Calculated properties

| Formula | Symmetry | Method | Remark | Result | expt. |
|---|---|---|---|---|---|
| FePt3 | Cmmm | r2SCAN | - | hull distance 79 meV atom⁻¹; cohesive energy 5.65 eV atom⁻¹; density of states at the Fermi level 0.70 per eV per atom; γ_bare 6.64 mJ/(mol K²); theoretical density 18.07 g/cc; formation energy E_f calculated with spin–orbit coupling (SOC) -0.200 eV atom⁻¹ | FePt3 (Pm-3m): formation enthalpy -82.78 kJ/mol (high-temperature direct synthesis calorimetry); FePt3 (isoferroplatinum, Pm-3m): density 18.42 g/cm³ (calculated from X-ray cell) |
| La₆InGa₅ | Immm | r2SCAN | - | hull distance 68 meV atom⁻¹; cohesive energy 3.97 eV atom⁻¹; density of states at the Fermi level 0.43 per eV per atom; γ_bare 12.2 mJ/(mol K²); theoretical density 6.51 g/cc | - |
| BaCuSn3 | I4mm | r2SCAN | - | hull distance 0.0 meV atom⁻¹; cohesive energy 3.56 eV atom⁻¹; density of states at the Fermi level 0.25 per eV per atom; γ_bare 2.95 mJ/(mol K²); theoretical density 6.87 g/cc; formation energy E_f calculated with spin–orbit coupling (SOC) -0.422 eV atom⁻¹ | - |
| Mg₃Rh₃Sn | R3̄m | r2SCAN | - | hull distance 7 meV atom⁻¹; cohesive energy 4.11 eV atom⁻¹; density of states at the Fermi level 0.15 per eV per atom; γ_bare 2.45 mJ/(mol K²); theoretical density 6.97 g/cc; formation energy E_f calculated with spin–orbit coupling (SOC) -0.576 eV atom⁻¹ | - |
| Sr₂PtSnO₆ | P2₁/c | r2SCAN | - | isochoric molar heat capacity at 50 K 36 J/(mol K); isochoric molar heat capacity at 100 K 96 J/(mol K); isochoric molar heat capacity at 200 K 167 J/(mol K); isochoric molar heat capacity at 298 K 201 J/(mol K); isochoric molar heat capacity at 600 K 235 J/(mol K); isochoric molar heat capacity at 1000 K 244 J/(mol K) | - |
| amorphous Al₀.₅₄Ti₀.₄₆O₁.₇₃ | - | r2SCAN+rVV10 | a learned potential made the glass | vibrational entropy (300 K) 1.78 k_B per atom; zero-point energy 83.4 meV atom⁻¹ | - |
| Fe₅Pd₇ | P4/mmm | r2SCAN, quasi-harmonic to first order, at constant pressure, with the electrons' part, if any | - | r2SCAN-calculated heat capacity Cp at 300 K 299 J/(mol K) | - |
| NiSn with Co on 1 of 10 Ni sites | - | r2SCAN | - | excess volume relative to the pure elements -10.9 %; ΔH_f -0.237 eV/atom; energy relative to competing phases 0.012 eV/atom | - |